DFT results

Q: What does band alignment in G0W0 (on r²SCAN's bands) give for a (010)-oriented beta-SnSe surface (remark: the crystal distorts in a learned potential)?
A: The surface ionization energy (G0W0) is 4.90 eV and the G0W0 electron affinity of the most stable surface is 4.21 eV.
Measurements on SnSe (orthorhombic (GeS-type, Pnma)) find a surface ionisation energy of 4.92 eV ((100) face, XPS secondary cut-off) and a surface electron affinity of 4.03 eV ((100) face, photoemission plus optical absorption).